crystal	space group	case	theory	remark	result	lab value
Sc2NbMo3	R-3m	-	HSE	without LO-TO splitting	top optical phonon 286 cm⁻¹	-
La3In4Al2	C2/m	-	r²SCAN	-	shear modulus 35.1 GPa; Young's modulus 87.3 GPa; Poisson ratio 0.24; density 6.35 g/cm³; hydrostatic bulk modulus 51.5 GPa; universal anisotropy index 3.1	-
AgGaGeSe4	I-4	-	r2SCAN+rVV10	-	electrons per atom (filled shells, Ag 4d) 9.8; band centre from the valence band top (filled shells, Ag 4d) -2.94 eV; electrons per atom (filled shells, Ga 4s) 1.0; band centre from the valence band top (filled shells, Ga 4s) -7.25 eV; electrons per atom (filled shells, Ga 4p) 1.7; electrons per atom (filled shells, Ge 4s) 1.3	-
TiZrSi(001) slab	I4/mmm	thickness t = 14.7 Å	HSE12s	doubtful: it includes the strain energy of another functional's geometry	surface energy 1.8 J/m²	-
InVO4	Cmcm	+0.75% biaxial strain in the (100) plane	r²SCAN	-	lowest optical phonon at the zone centre (negative if imaginary) 108.5 cm⁻¹; mean electronic relative permittivity 3.849; long-wavelength refractive index (mean over directions) 1.962	-
NpCsF4	Pnma	-	r2SCAN+U	-	volume 18 Å³ per atom	-
C20H20S4Sn	I-4	-	r2SCAN+rVV10	-	energy above hull 217 meV/atom; cohesive energy 4.78 eV/atom; density 1.70 g/cm³; formation energy with spin-orbit coupling 0.040 eV/atom	-
CrPd12Zn3	P4/mmm	-	r²SCAN	-	largest spin moment within a sphere 3.35 μB	-
AgB3F12	R3c	-	r²SCAN	-	electron density of states mass 9.4 m_e; effective density of conduction states at 300 K 7.2e+20 per cm³; distance to the next conduction band of its spin 0.00 eV; hole mass 35 m_e; hole density of states mass 19 m_e; effective density of valence states at 300 K 2e+21 per cm³	-
Cu4Mg9Y11	Cmmm	-	r²SCAN	-	mean Bader basin volume (Y) 21.6 Å³; mean Bader basin volume (Mg) 24.0 Å³; mean Bader basin volume (Cu) 35.3 Å³	-
K2HfH6	P-62m	Zr on Hf's site, in equilibrium with the phases into which the crystal would decompose	r2SCAN with HSE06 band edges	further charges may be stable	formation energy with Fermi level at valence band top (charge 0) 0.36 eV; formation energy with Fermi level at valence band top (charge -1) 5.17 eV; formation energy with Fermi level at valence band top (charge -2) 10.95 eV	-
cubic rubidium magnesium trichloride	-	-	GGA-PBEsol	-	mean electronic relative permittivity 2.923; long-wavelength refractive index (mean over directions) 1.710; birefringence (extraordinary less ordinary index) 0.000	-
Nb4BiSe8	Imm2	-	r²SCAN	-	net spin moment (with spin-orbit coupling) 0.47 μB per formula unit	-
LaSb2P	Pm	-	HSE	-	computed band gap 0.0 eV	-
MnZnCa3O6	R-3c	-	r2SCAN+U	-	largest spin moment within a sphere 2.58 μB; mean spin splitting in the top 1 eV of filled states 0.015 eV; mean spin splitting in the bottom 1 eV of empty states 0.005 eV; best other order less best altermagnet 1.5 meV per magnetic atom	ordered moment 2.43 μB (for Mn, neutron powder diffraction)
Sc2LuS3	P-3m1	-	GGA-PBEsol	without LO-TO splitting	top optical phonon 320 cm⁻¹	-
ordered Cu2SnSe0.5S0.5Te2	Cm	-	PET-OMAD-S (machine-learned potential)	-	energy of formation -0.1 eV per atom	-
Fe3Ti(PO4)6	R3	-	r2SCAN+U	-	density 2.77 g/cm³	-
CuLa2LiO2Te2	P-4m2	-	r2SCAN+D4	-	lowest optical phonon at the zone centre (negative if imaginary) 64.29 cm⁻¹; mean electronic relative permittivity 6.927; long-wavelength refractive index (mean over directions) 2.632; birefringence (extraordinary less ordinary index) -0.122	-
IrMnYGe2	I-4m2	-	r²SCAN	-	computed band gap with spin-orbit coupling 0.00 eV	-
FeHf2Si	Amm2	-	r²SCAN	-	mean distance to the nearest neighbour 2.553 Å; lattice constant a 3.811 Å; lattice constant b 3.519 Å; lattice constant c 9.878 Å; shortest distance from Fe to another atom 2.439 Å	-
Pt2PdSrO6	Cmmm	-	r2SCAN + SOC	The undoped crystal's own electrons and holes change the coefficient by 10 μV/K or more up to 10¹⁸ per cm³ at 300 K, up to 10²⁰ at 600 K and up to 10²⁰ at 900 K, and the second set's often at heavier doping and lower temperature too. Those values hang on the gap, and on giving electrons and holes the same relaxation time. r2SCAN usually makes a gap too narrow. HSE06 gives these bands a gap of 1.67 eV	undoped Seebeck coefficient (c, 300 K) 160 μV/K; undoped Seebeck coefficient (c, 600 K) 90 μV/K; undoped Seebeck coefficient (c, 900 K) 27 μV/K	-
NiCrAsO6	P42nm	-	r2SCAN+U	-	resistivity times mean free path along worst axis 467 ×10⁻¹⁶ Ω m²; spin polarisation of current 100 %	-
Ga3La2NaGeAs4O2	P2_1/m	-	HSE	-	net moment 0.0 μB per atom	-
Ga3Co4Ta(001) slab	I4/mmm	half a plane of Ga termination above 2 Co	r²SCAN	-	work function 4.2 eV	-
amorphous In12Ge38Te50	-	-	r2SCAN+rVV10	a learned potential made the glass; this method failed its lab check; its conductivities tend to be low	Allen-Feldman thermal conductivity (600 K) 0.165 W/(m K)	-
C10H9NO4	P-1	-	r2SCAN+rVV10	-	shear modulus 6.5 GPa; Young's modulus 17.1 GPa; Poisson ratio 0.32; density 1.57 g/cm³; hydrostatic bulk modulus 13.4 GPa; universal anisotropy index 7.9	-
BaAg3Ga	Imma	-	r²SCAN	-	colour CIELAB (L*) 82; colour CIELAB (a*) -3; colour CIELAB (b*) 8; colour CIELAB (C*) 9	-
LiBiS2	Fd-3m	-	HSEsol, of the electrons alone, at long wavelengths	-	refractive index 2.950; birefringence 0.000	-
Au4CuSc5	P4/mmm	-	r²SCAN	-	shear modulus 43.2 GPa; Young's modulus 115 GPa; Poisson ratio 0.33; density 9.45 g/cm³; hydrostatic bulk modulus 112 GPa; universal anisotropy index 0.44	-
amorphous Ge33Si34Se33	-	-	r2SCAN+rVV10	a learned potential made the glass; this method failed its lab check; its conductivities tend to be low	Allen-Feldman thermal conductivity (600 K) 0.247 W/(m K)	-
Au2IrSr6	Pnnm	-	r²SCAN	-	states at Fermi level with spin-orbit coupling 0.54 per eV per atom	-